{"compound": "scheelite-type barium molybdate", "method": "optB86b-vdW", "calculated least direct gap [eV]": 4.00, "measured": "band gap = 4.43 eV (Urbach fit of absorption edge)"}
{"compound": "MgPuBr6", "space_group": "P-31m", "method": "HSE", "calculated least direct gap [eV]": 2.04}
{"compound": "Sr2TiVO6", "space_group": "C2/m", "method": "HSE", "calculated least direct gap [eV]": 1.90}
{"compound": "EuGe(PO4)2", "space_group": "C2/m", "method": "HSE", "calculated least direct gap [eV]": 2.77}
{"compound": "C2H5N9O", "space_group": "P2_1/c", "method": "HSE", "calculated least direct gap [eV]": 5.20, "calculated band gap with spin-orbit coupling [eV]": 5.16}
{"compound": "Y2FeS5", "space_group": "P2_1/c", "method": "r²SCAN+rVV10", "calculated least direct gap [eV]": 0.29}
{"compound": "Li4Sr2CaSi2N6", "space_group": "C2/m", "method": "HSE", "calculated least direct gap [eV]": 3.66, "calculated band gap with spin-orbit coupling [eV]": 3.44}
{"compound": "Rb2AgAlSb2", "space_group": "Ibam", "method": "HSE", "calculated least direct gap [eV]": 0.84, "calculated band gap with spin-orbit coupling [eV]": 0.68, "calculated least direct gap with spin-orbit coupling [eV]": 0.70}
{"compound": "PdSeS", "space_group": "C2/m", "method": "HSE", "calculated least direct gap [eV]": 0.20, "calculated band gap with spin-orbit coupling [eV]": 0.18, "calculated least direct gap with spin-orbit coupling [eV]": 0.18, "measured": "PdSeS (PdS2 type): band gap = 0.65 eV; PdSeS (alloy, Pbca): band gap = 0.65 eV"}
{"compound": "Cs3KH4", "space_group": "Cmmm", "method": "HSE", "calculated least direct gap [eV]": 3.02, "calculated band gap with spin-orbit coupling [eV]": 3.01}
{"compound": "Sc2TeSe2", "space_group": "Immm", "method": "HSE", "calculated least direct gap [eV]": 2.11, "density [g/cm³]": 4.62, "energy above competing phases [meV/atom]": 34}
{"compound": "SrCaAs2", "space_group": "P-62m", "method": "HSE", "calculated least direct gap [eV]": 1.51, "calculated band gap with spin-orbit coupling [eV]": 0.59}
{"compound": "In2TeS2", "space_group": "R3m", "method": "HSE", "calculated least direct gap [eV]": 1.50, "calculated band gap with spin-orbit coupling [eV]": 1.16}
{"compound": "LaGdO2Cl2", "space_group": "P4mm", "method": "HSE", "calculated least direct gap [eV]": 5.81}
{"compound": "Rb3Ti2Cl9", "space_group": "Cmc21", "method": "HSE", "calculated least direct gap [eV]": 2.47}
{"compound": "TaON", "space_group": "I41md", "method": "HSE", "calculated least direct gap [eV]": 3.07, "calculated band gap with spin-orbit coupling [eV]": 2.64, "calculated least direct gap with spin-orbit coupling [eV]": 3.04, "measured": "TaON (C2/m): smallest direct gap = 2.59 eV (powder, optical); TaON (phase not stated): band gap = 2.4 eV (approximate)"}
{"compound": "C17H15NO4S", "space_group": "P-1", "method": "HSE", "calculated least direct gap [eV]": 3.80, "calculated band gap with spin-orbit coupling [eV]": 3.77}
{"compound": "Cs2Ag2TiSe4", "space_group": "C222", "method": "HSE", "calculated least direct gap [eV]": 2.67, "calculated band gap with spin-orbit coupling [eV]": 2.11}
{"compound": "19H-SiC", "space_group": "P3m1", "method": "r²SCAN", "calculated least direct gap [eV]": 3.52, "measured": "SiC (3C, F-43m): smallest direct gap = 6.0 eV (298 K)"}
{"compound": "CuGa2AsTe2", "space_group": "I-4m2", "method": "HSE", "calculated least direct gap [eV]": 0.94, "calculated band gap with spin-orbit coupling [eV]": 0.75, "calculated least direct gap with spin-orbit coupling [eV]": 0.75}
{"compound": "Sr2CeTa2N6", "space_group": "I4/mmm", "method": "HSE", "calculated least direct gap [eV]": 1.86, "calculated band gap with spin-orbit coupling [eV]": 1.58, "calculated least direct gap with spin-orbit coupling [eV]": 1.85}
{"compound": "KFe(SeO3)2", "space_group": "R-3", "method": "r²SCAN+U", "calculated least direct gap [eV]": 2.71}
{"compound": "Pb2CeMnO6", "space_group": "C2/m", "method": "HSE", "calculated least direct gap [eV]": 2.58, "calculated band gap with spin-orbit coupling [eV]": 2.49}
{"compound": "ZnBe3Se4", "space_group": "P-43m", "method": "r²SCANh", "calculated least direct gap [eV]": 3.69, "calculated band gap with spin-orbit coupling [eV]": 3.55, "density [g/cm³]": 4.59, "energy above competing phases [meV/atom]": 26}